Simulation summary

r2SCAN gives amorphous SiO2/HfO2 with a mixed-oxide dipole layer (75% Ba, 25% P) (remark: a learned potential made the glass) a thickness gain of 3.25 Å and a formation energy E_f per cation (crystalline oxide reference) of -1.67 eV.

r2SCAN predicts that hexagonal Ca2Au3In6 (No. 189) has a spectral position of the reflectivity minimum of 620 nm and a reflectance at the dip of 58 %.

r2SCAN+rVV10 gives orthorhombic Sc2O2BrCl (No. 25) a nearest-neighbour Sc–O distance of 2.07 Å, a nearest-neighbour Sc–Cl distance of 2.51 Å and a nearest-neighbour Sc–Br distance of 2.64 Å.

r2SCAN predicts that orthorhombic Y6Zn5Ge (No. 65) has a shear modulus of elasticity of 39.1 GPa, a Young's modulus (Y) of 98.5 GPa, a Poisson coefficient of 0.26, a ρ of 5.73 g/cm3, a bulk modulus of 68.1 GPa and a universal elastic anisotropy index of 0.35.

r2SCAN predicts that Ni4AuZn3 (Pmma) has an electronic density of states at the Fermi level N(E_F) of 0.45 per eV per atom.

r2SCAN predicts that trigonal Cd3Hg3S4Te2 (No. 156) has a lattice parameter along the a axis of 4.331 Å, a cell length c of 21.28 Å, a ρ of 6.353 g/cm3 and a nearest-neighbor distance averaged over all atoms of 2.609 Å.

r2SCAN predicts that rhombohedral YScMg2Au4 (No. 166) has a PDOS(E_F) of yttrium 4d orbitals per eV per atom of Y of 0.87, a PDOS(E_F) of scandium 3d orbitals per eV per atom of Sc of 0.96 and a PDOS(E_F) of gold 5d orbitals per eV per atom of Au of 0.071.

r2SCAN+rVV10 gives tetragonal Na2ZnGe2Se6 (No. 140) (at a temperature of 300 K) a phonon frequency below which 50% of the heat is carried of 30 cm⁻¹ and a phonon frequency below which 90% of the heat is carried of 109 cm⁻¹.

PBEsol gives Y2Mn4SnSi3 (Amm2) a bulk modulus B_0 of 127 GPa.

r2SCAN+rVV10 predicts that orthorhombic IrNi5 (No. 65) (biaxially strained by -0.75% in the (010) plane) has a computed band-gap energy of 0.00 eV.

r2SCAN+rVV10 gives orthorhombic CrSbS3 (No. 62) (remark: without LO-TO splitting) a maximum zone-center phonon frequency (no LO-TO splitting) of 360 cm⁻¹.

HSE06 predicts that tetragonal LiScO2 (No. 122) has a computed min. direct gap of 6.581 eV.

r2SCAN predicts that cubic Sc6Ir7Ga16 (No. 225) has an absorptive part of the interband relative permittivity at 0.5 eV of 82, an absorptive part of the interband relative permittivity at 0.75 eV of 44, an absorptive part of the interband relative permittivity at 1 eV of 49, an absorptive part of the interband relative permittivity at 1.25 eV of 32, an absorptive part of the interband relative permittivity at 1.5 eV of 22 and an absorptive part of the interband relative permittivity at 2 eV of 18.

rev-vdW-DF2 gives a Ca_Ba^0 center in tetragonal BaSrCa2Pt (No. 123) (30-atom cell, μ_i = μ_i(pure element)) (remark: doubtful: it includes the strain energy of another functional's geometry) a formation energy E_f of 0.03 eV.

r2SCAN predicts that CoNi (Pnma) has an electronic density of states at the Fermi level N(E_F) of 0.66 per eV per atom.

r2SCAN with HSE06 band edges predicts that Tm on Zn's site in wurtsalt ZnZrN2 (P3m1) (in equilibrium with the phases into which the crystal would decompose) (remark: further charges may be stable) has a defect formation energy with E_F halfway between the VBM and CBM of 1.36 eV.

r2SCAN+rVV10 gives Rb3PrNd2S6 (C2/m) a DOS effective mass m_d* of the conduction band of 1.4 m0, an effective DOS N_c (T = 300 K) of 4e+19 cm^-3, a splitting between the lowest and second-lowest conduction bands of 0.45 eV, a hole eff. mass of 1.0 m0, a m_h* (DOS) of 1.8 m0 and an effective DOS N_v (T = 300 K) of 6.2e+19 cm^-3.

PBEsol gives cubic BaSrLuAsO6 (No. 216) (remark: doubtful) a hole effective mass (harmonic mean over directions) of 1.537 m0.

r2SCAN gives triclinic Gd3NbO7 (No. 2) an rms vibrational amplitude of gadolinium along a single axis at T = 0 K of 0.031 Å, an rms vibrational amplitude of niobium along a single axis at T = 0 K of 0.033 Å and an rms vibrational amplitude of oxygen along a single axis at T = 0 K of 0.058 Å.

r2SCAN+U gives langasite Ba3Fe3TaSi2O14 a percent expansion of the a axis for 1% volume expansion of 0.39 and a percent expansion of the c axis for 1% volume expansion of 0.21.

r2SCAN+rVV10 with HSE06 band edges predicts that S on Sn's site in SnS2 (R-3m) (site 3a at 0 0 0, in the growth that favours it most) has a defect formation energy with E_F halfway between the VBM and CBM of 1.85 eV.

r2SCAN predicts that tetragonal ThFeAsN (No. 129) has a DOS effective mass m_d* of the conduction band of 0.90 m0, an effective DOS N_c (T = 300 K) of 2.1e+19 cm^-3, a gap to the next-higher conduction band in the same spin channel of 0.29 eV, a hole eff. mass of 0.67 m0, a m_h* (DOS) of 1.5 m0 and an effective DOS N_v (T = 300 K) of 4.6e+19 cm^-3.

r2SCAN predicts that tetragonal Ba3TiNb4O15 (No. 100) has a distance to the convex hull of 12 meV atom⁻¹, an atomisation energy per atom of 6.61 eV atom⁻¹ and a ρ of 5.60 g/cm3.

r2SCAN predicts that tetragonal La2ScMg (No. 123) has an absorptive part of the interband relative permittivity at 0.5 eV of 65, an absorptive part of the interband relative permittivity at 0.75 eV of 45, an absorptive part of the interband relative permittivity at 1 eV of 36, an absorptive part of the interband relative permittivity at 1.25 eV of 26, an absorptive part of the interband relative permittivity at 1.5 eV of 28 and an absorptive part of the interband relative permittivity at 2 eV of 18.

HSE06 predicts that triclinic LaAg2CuF8 (No. 2) has a magnitude of the largest Cu magnetic moment within atomic spheres of 0.79 Bohr magnetons and a magnitude of the largest Ag magnetic moment within atomic spheres of 0.33 Bohr magnetons.

r2SCAN predicts that MgInSn2 (P4/mmm) has an electronic density of states at the Fermi level N(E_F) of 0.45 per eV per atom.

r2SCAN predicts that AuSnIrSe3 (Cmcm) has a R(450 nm) of 41 %, a R(550 nm) of 44 %, a R(633 nm) of 46 % and a R(650 nm) of 46 %.

r2SCAN gives Zr2PdGa (P4/mmm) a mean Bader charge on zirconium atoms of 1.17 e, a mean Bader charge on palladium atoms of -1.40 e and a mean Bader charge on gallium atoms of -0.94 e.

r2SCAN predicts that NaBrO4·H2O (C2/c) has a distance to the convex hull of 186 meV atom⁻¹, an atomisation energy per atom of 2.94 eV atom⁻¹ and a ρ of 2.63 g/cm3.

Experimentally, Bi2Te3 (R-3m) has a volume of 33.95 Å³/atom (diffraction). vdW-DF2 gives Bi2Te3 (C2/m) a cell volume per atom of 40.9 A^3/atom.

r2SCAN predicts that triclinic ScTi3S6 (No. 2) has a log-log slope of magnetic moment versus volume of 2.74 and a bulk modulus of 64.9 GPa.

r2SCAN+SOC predicts that Sn2Te5 (C2/m) (remark: The undoped crystal's own electrons and holes change the coefficient by 10 μV/K or more up to 10¹⁸ per cm³ at 300 K, up to 10¹⁹ at 600 K and up to 10¹⁹ at 900 K, and the second set's often at heavier doping and lower temperature too. Those values hang on the gap, and on giving electrons and holes the same relaxation time. r2SCAN usually makes a gap too narrow. HSE06 gives these bands a gap of 0.32 eV) has a lowest principal conductivity over scattering time at room temperature without doping of 0.032 ×10¹⁸ per Ω m s, a lowest principal conductivity over scattering time at 600 K without doping of 0.29 ×10¹⁸ per Ω m s and a lowest principal conductivity over scattering time at 900 K without doping of 0.90 ×10¹⁸ per Ω m s.